Task: estimate the HSE06 hybrid DFT result for Al2Se3 (space group Cc).
Answer: calculated Eg 2.9 eV
Measurements on Al2Se3 (Cc) find a band gap of 3.1 eV.

Task: estimate the HSE06 hybrid DFT result for the (010) surface of VNi2Ge (space group P21/m) (5.7 Å film).
Answer: calculated Eg 0.0 eV

Q: What does HSE06 hybrid DFT give for tin telluride (Sn₅Te₇) (space group C2/m)?
A: The calculated Eg is 0.0 eV.

Task: estimate the HSE06 hybrid DFT result for Tl₂SnCl₂F₄ (space group C2/m).
Answer: calculated Eg 4.4 eV